Ba2 Co1 O6 W1 in Fm-3m, No. 225 by DFT-PBE => spin moment of Co 2.51 μB; vs observed: ordered moment = 2 μB (cubic double perovskite, rock-salt ordered, powder, for Co, 2 K, neutron diffraction)
B1 Co2 in I4/mcm, No. 140 by vdW-DF-cx => spin moment of Co 0.99 μB; vs observed: ordered moment = 0.81 μB (single crystal, for Co, magnetometry)